Formula & Symmetry & measured & Theory & Average volume per atom [Å³ per atom] \\
\hline
ordered Sn0.375Ge0.25Si0.375 & P3m1 & - & DFT-r2SCAN & 26.0 \\
HfZrFeSi2 & C2/m & - & DFT-r2SCAN & 16.0 \\
intermetallic ZrRh & Cmcm & ZrRh (Pm-3m): volume 17.89 Å³/atom (diffraction) & DFT-r2SCAN & 18.0 \\
silver copper sulfide AgCuS4 & P2/c & - & DFT-r2SCAN & 19.4 \\
intermetallic IrInGa2 & Cmcm & - & DFT-r2SCAN & 17.6 \\
barium tantalum nitride Ba2TaN3 & Cmce & - & DFT-r2SCAN & 20.4 \\
MnFe(PO4)2 & Pmn21 & - & r2SCAN+U & 11.5 \\
fcc Ir & Fm-3m & volume 14.15 Å³/atom (diffraction) & PBEsol, at 300 K with vibrations, on the crystal relaxed again in that & 14.1 \\